DFT results

[r²SCAN] TiRhCu (#15): Ti-site V_zz = 1.98 ×10²¹ V/m², asymmetry parameter η of the Ti EFG tensor = 0.49, absolute value of eQV_zz/h at the titanium nucleus = 11.8 MHz, highest-frequency Ti NQR line = 2.47 MHz, Rh-site V_zz = 9.90 ×10²¹ V/m², asymmetry parameter η of the Rh EFG tensor = 0.83
[r²SCAN] CaZn2IrO6 (C2/c): mean Ca Bader volume = 11.5 Å³, mean Zn Bader volume = 10.6 Å³, mean Ir Bader volume = 10.7 Å³, mean O Bader volume = 13.2 Å³
[BEEF-vdW] RbBrCl2 (P63/mmc), neutral Rb vacancy, 32-atom cell: total magnetization of the cell = 0.990 Bohr magnetons, max. atomic spin moment m_s = 0.058 Bohr magnetons
[r²SCAN] CoLa/a-SiO2 (remark: a learned potential made the glass): effective workfunction Φ_eff = 2.90 eV, Φ_m of the separated electrode = 2.62 eV, rigid work of separation = 2.03 J m-2
[r2SCAN+rVV10] Cs4BrCl3 (Pm-3m): E_hull = 47 meV/atom, E_coh = 3.29 eV atom⁻¹, mass density = 3.46 g/cm³
[r²SCAN] Ca3HfZr2As6 (#12): bulk modulus B_0 = 77 GPa
[GGA-PBEsol] cobalt monosilicide(1 0 0) surface (#14), thickness t = 7.6 Å: computed bandgap = 0.00 eV
[GFN1-xTB (tight binding)] Ti5NbC3 (P31m): lowest optical-branch frequency at the BZ center (negative for an imaginary mode) = 170.8 cm-1
[HSE] Tb16B4Br23 (#12) (remark: 4f levels left out): computed bandgap = 0.00 eV
[HSE06 + SOC] TlPd3O4 (#225), mobile holes (h⁺): Seebeck coefficient at 300 K and a carrier concentration of 1e+18 cm⁻³ = 608 uV/K, Seebeck coefficient at 300 K and a carrier concentration of 1e+19 cm⁻³ = 410 uV/K, Seebeck coefficient at 300 K and a carrier concentration of 1e+20 cm⁻³ = 220 uV/K, Seebeck coefficient at 300 K and a carrier concentration of 1e+21 cm⁻³ = 79 uV/K
[r²SCAN] Rh7Sn3 (C2/m) (remark: metallic, and in good metals electrons carry most of the heat): ratio of bulk modulus to shear modulus = 2.50, longitudinal wave speed c_L = 5.26 km/s, S-wave velocity V_S = 2.69 km/s, average elastic wave velocity v_m = 3.01 km/s, θ_Debye = 360 K, minimum lattice thermal conductivity = 0.95 W/m-K
[GGA-PBEsol] KMgCuSe2 (#13): unit-cell parameter a = 7.421 Å, cell length b = 5.534 Å, unit cell dimension c = 6.536 Å, mass density = 3.712 g/cm³, average distance from each atom to its closest neighbor = 2.542 Å, angle β between the conventional lattice vectors a and c = 108.3 degrees
[HSE] Bi3SbTe6 (#166): computed lowest direct bandgap = 0.76 eV, computed electronic band gap E_g with SOC included = 0.09 eV
[r2SCAN+rVV10] protactinium oxytribromide (#12): mean atomic volume = 28.8 Å3/atom [experiment: volume 27.98 Å³/atom (diffraction)]
[GW (G0W0@PBE)] Pb3MgS4 (#38): computed minimum direct energy gap = 1.425 eV
[r²SCAN] Ca2CuO3 (Immm), (110) surface, ending in O over Ca2CuO2 and, on the other side, ending in Ca2CuO2 over O: average surface energy of the two slab faces = 1.05 J m-2, occupied surface-state level above the bulk VBM = 0.19 eV, empty surface state depth below E_C = 0.47 eV, tensile surface stress averaged over both faces and all in-plane directions = 1.5 N/m